First-principles data

r2SCAN+rVV10 run on K₅PaSe₅ (space group C2/m) finished: formation enthalpy = -1.48 eV per atom
r2SCAN meta-GGA run on Y2Ni7Al12 (space group P-6) finished: formation enthalpy = -0.60 eV per atom
HSE06 hybrid DFT run on ussingite (AlHNa₂O₉Si₃) finished: calculated bandgap = 6.52 eV
r2SCAN meta-GGA run on AcCrO₆Po (space group P3̄1c) finished: distance to the convex hull = 143 meV per atom, cohesive energy per atom = 5.05 eV per atom, ρ = 7.31 g cm⁻³, formation energy per atom including spin-orbit coupling = -2.052 eV per atom
r2SCAN meta-GGA run on La2Mo3O12 (space group C2/c) finished: volume = 15.2 Å3/atom; vs measured: volume = 15.21 Å³/atom (diffraction)
r2SCAN meta-GGA run on Ca10VO4(PO4)5F2 (space group Pm) finished: ρ = 3.22 g cm⁻³
r2SCAN meta-GGA run on AcCmV₂O₈ (space group I4̄m2) finished: Cm 5f electron count per atom (filled states) = 7.1, centre of the filled Cm 5f band with respect to the valence band maximum = -0.62 eV, V 3d PDOS per atom integrated over occupied states = 2.9, vanadium 3d band centre (filled states only, valence band top at zero) = -3.32 eV, O 2p PDOS per atom integrated over occupied states = 4.8, oxygen 2p band centre (filled states only, valence band top at zero) = -2.31 eV
r2SCAN meta-GGA run on Ta5W4Al (space group P4/mmm) finished: K_0 = 233 GPa
r2SCAN on a learned potential's paths run on Au₂Sr₃ (space group R3̄), strontium diffusing interstitially, path: the easiest that leads in all three directions finished: energy barrier for 3D migration = 0.24 eV
r2SCAN meta-GGA run on As₄Ba₃Pd₄ (space group C2/m) finished: interband part of Im ε(ω) at a photon energy of 3 eV = 7.8, interband part of Im ε(ω) at a photon energy of 5 eV = 7.2
r2SCAN meta-GGA run on CrFe₃Ti₄ (space group P4/mmm) finished: plasma energy ħω_p = 3.33 eV, Fermi velocity v_F (rms) = 3.23 ×10⁵ m/s, product of electrical resistivity ρ and carrier mean free path λ = 17.0 ×10⁻¹⁶ Ω m², plasma frequency along the direction where it is lowest = 2.28 eV, maximum plasma energy ħω_p = 3.74 eV, resistivity–mean free path product along the best axis = 13.1 ×10⁻¹⁶ Ω m²
r2SCAN meta-GGA run on dimanganese nitride (Mn₂N) (space group C2/m) finished: interband part of Im ε(ω) at a photon energy of 0.5 eV = 17, interband part of Im ε(ω) at a photon energy of 0.75 eV = 27, interband part of Im ε(ω) at a photon energy of 1 eV = 21, interband part of Im ε(ω) at a photon energy of 1.25 eV = 17, interband part of Im ε(ω) at a photon energy of 1.5 eV = 16, interband part of Im ε(ω) at a photon energy of 2 eV = 19
r2SCAN with HSE06 band edges run on Li3SmSb2 (space group P-3m1), O on Sb's site, in the growth that favours it most finished: energy of formation for net charge +1 with the electron chemical potential at the VBM = 1.80 eV, energy of formation for net charge 0 with the electron chemical potential at the VBM = 1.87 eV
r2SCAN meta-GGA run on Ac₂BaN₄Ti (space group Cmcm) finished: average partial charge on barium by Bader partitioning = 1.41 e, average partial charge on actinium by Bader partitioning = 1.96 e, average partial charge on titanium by Bader partitioning = 1.87 e, average partial charge on nitrogen by Bader partitioning = -1.80 e
r2SCAN+rVV10 run on cubic CeO₂(110) on top of cubic AgCl(110) finished: ideal work of separation (W_sep) = 1.17 J m⁻², closest atomic contact across the interface = 2.26 angstrom, interface dipole = -3.12 eV
MACE-MPA-0 (machine-learned potential) run on Mg6MnAs2 (space group P-62m), P-62m order with 42% unlike pairs (remark: not the ground state) finished: volume = 20.5 Å3/atom
r2SCAN meta-GGA run on HfLa₃P₄ (space group Cmmm) finished: zz component of the Hf electric-field-gradient tensor in its principal axis system = -6.47 ×10²¹ V/m², Hf-site field-gradient asymmetry parameter = 0.15, abs(C_Q) for Hf = 527 MHz, highest nuclear quadrupole resonance frequency of hafnium = 113 MHz
r2SCAN+U+rVV10 run on AgCl₈Co₂K₃ (space group P3̄m1) finished: volume = 27.3 Å3/atom
r2SCAN meta-GGA run on AsRhTe (space group Pca2₁) finished: effective mass of electrons along the crystallographic a axis = 1.2 m_e, m_e*[010] = 1.3 m_e, electron effective mass along [001] = 1.5 m_e
r2SCAN meta-GGA run on Rh₂S₆Ta₉ (space group P6̄2m) finished: real relative permittivity (n² − k²) at 633 nm = 4.6, ε″(633 nm) = 21
r2SCAN meta-GGA run on Ca₂₄O₃₂SnTi₃ (space group Pm3̄m), (111) slab finished: specific surface energy = 1.84 J m⁻²
HSE06 hybrid DFT run on low quartz (silica), vacancy–carbon defect pair (VO–CSi) finished: spin magnetic moment in the -1 charge state = 1 Bohr magnetons, spin magnetic moment in the -2 charge state = 0 Bohr magnetons
r2SCAN meta-GGA run on Al2SiCN2 (space group Cmc21) finished: formation enthalpy = -1.10 eV per atom
DFT (PBEsol) run on manganese carbonate (MnCO₃) (space group P2/c), neutral carbon vacancy defect (VC), 40-atom supercell, referenced to the pure elements (remark: not the ground state) finished: defect formation enthalpy ΔH_f = 3.40 eV
r2SCAN meta-GGA run on BiWSbO6 (space group C2) finished: static dielectric constant ε_0 = 23.2
r2SCAN meta-GGA run on Ag₄Ca₅Pt (space group P4/mmm) finished: elastic modulus c11 = 72.6 GPa, elastic modulus c12 = 33.3 GPa, elastic modulus c13 = 35.5 GPa, elastic modulus c33 = 63.3 GPa, elastic modulus c44 = 23.2 GPa, elastic modulus c66 = 22.7 GPa
r2SCAN meta-GGA run on strontium hexafluorozirconate (SrZrF₆) (space group Fm3̄m) finished: min. optical phonon freq. at Γ (imag. as negative) = 21.20 1/cm, mean clamped-ion dielectric constant = 1.840, directionally averaged long-wavelength refractive index = 1.356, signed birefringence (n_ε − n_ω) = 0.000
r2SCAN meta-GGA run on Sr2ScRh4Sb3 (space group P-4m2) finished: abs(C_Q) for Sc = 15.5 MHz, highest nuclear quadrupole resonance frequency of scandium = 3.32 MHz
HSE06 hybrid DFT run on Cl₈Na₂Sr₃ (space group C2/m) finished: calculated bandgap = 6.53 eV
DFT (PBEsol) run on Ca2Cu2AsSb (space group P-6m2), +2.4% biaxial strain in the (10-10) plane finished: calculated bandgap = 0.00 eV
HSE03 run on F₆K₂NaZn, slab model of the (110) surface, about 9 Å thick, with bromine in place of the outermost fluorine (remark: doubtful) finished: vacuum work function = 6.49 eV
r2SCAN meta-GGA run on Rb₄P₂S₆·6H₂O (space group P2₁/c), (010) slab, top layer 2 H (out of SH₂), then O (out of RbO), Rb (out of RbO), S (out of SH₂), Rb, H, HO, S, O, S, H, H, 2 P, H, H, S, O, S, HO, H, Rb, SH₂, RbO, RbO, SH₂ and Rb finished: specific surface energy = 0.22 J m⁻²